Simulation summary

Sc4Te4Se (#87) by r²SCAN+rVV10 => magnetization M 0.00 μ_B/atom
KMg4Mn6O15 (#229) by r²SCAN+U => atomic volume 10.9 Å³ per atom
CdPt2Si2 (C2/m), on the lattice of MgPt2Si2 by r²SCAN+rVV10 => near-Fermi-level density of states (DOS, window half-width ≈ 0.2 eV) 0.310 states/eV per atom
Al2Se2S (#44) by r²SCAN+rVV10 and r²SCAN => C44 28.3 GPa, C55 29.6 GPa, C66 10.8 GPa
TlFeScCl6 (#5) by HSE06 hybrid DFT => maximum absolute local magnetic moment on Fe (atomic-sphere integration) 3.62 μB
Mg2V2O7 (#12), -0.5% equibiaxial strain in (100) by DFT-LDA => atomic volume 11.7 Å³ per atom; vs observed: unstrained Mg2V2O7 (P-1): volume 12.13 Å³/atom (diffraction)
SrAg5In2 (#71) by r2SCAN meta-GGA => formation energy per atom -0.15 eV/atom
SrMgSi (#62) by r2SCAN meta-GGA => B0 46 GPa